DFT results

## orthorhombic Th2ZrPt3Sn3 [Imm2]
DFT-r2SCAN results
volume: 24.7 Å³ per atom

## cubic cesium auride (CsAu) [Pm-3m], pressure: 3 GPa
DFT-PBEsol results
volume: 31.2 Å³ per atom
measured: CsAu (Pm-3m) at ambient pressure: volume 38.60 Å³/atom (293 K, diffraction)

## cubic V2ReIr [Fm-3m], without spin polarization
DFT-r2SCAN results
volume: 13.7 Å³ per atom

## orthorhombic Sr3In2P4 [Pnnm]
r2SCAN+rVV10 results
volume: 26.6 Å³ per atom

## triclinic P2O2F4 [P-1]
PBE+D3 results
volume: 16.2 Å³ per atom

## cubic LiNiSn2 [Fm-3m]
r2SCAN+rVV10 results
volume: 17.1 Å³ per atom

## rock-salt barium selenide, -1% isotropic strain within the (001) plane
DFT-PBE results
volume: 37.2 Å³ per atom
measured: unstrained BaSe (Fm-3m): volume 35.94 Å³/atom (diffraction)

## cubic LiPt2Ga [Fm-3m]
DFT-r2SCAN results
volume: 13.5 Å³ per atom

## hexagonal rubidium antimonide
r2SCAN+rVV10 results
volume: 47.9 Å³ per atom

## HfMoC2 [P-4m2]
PET-MAD-S 1.6 (machine-learned potential) results
volume: 14.2 Å³ per atom

## rhombohedral CaTl [R-3m]
PET-OMAD-S (machine-learned potential) results
volume: 28.0 Å³ per atom
measured: CaTl (Pm-3m): volume 28.47 Å³/atom (diffraction)

## tetragonal Na2CaHg [P4mm]
r2SCAN+rVV10 results
volume: 31.5 Å³ per atom

## cubic Zr4C3N [Pm-3m]
DFT-PBEsol results
volume: 12.5 Å³ per atom

## hexagonal beryllium telluride (BeTe) [P63mc]
DFT-r2SCAN results
volume: 22.6 Å³ per atom

## rutile tin dioxide [P42/mnm], -3% isotropic strain within the (001) plane
DFT-r2SCAN results
volume: 11.6 Å³ per atom
measured: unstrained SnO2 (P42/mnm): volume 11.91 Å³/atom (diffraction)

## rutile zinc fluoride [P42/mnm], pressure: 9 GPa
AM05 results
volume: 10.9 Å³ per atom
measured: ZnF2 (P42/mnm) at ambient pressure: volume 11.56 Å³/atom (293 K, diffraction)